Calculated properties

Crystal; Space group; System; Theory; Computed band gap [eV]; observed
cubic OsGe; P213; -; LDA; 0.32; -
cubic lithium hexahydridoplatinate(IV); Fm-3m; (111) surface, 15.3 Å thin film; TASK; 4.32; -
hexagonal CaCuP; P63/mmc; -; r²SCAN; 0.00; CaCuP (hexagonal, planar Cu-P sheets, P63/mmc): band gap 0.9 eV (film, optical transmission and reflection)
hexagonal AcPdSb; P63/mmc; -; HSE06; 0.00; -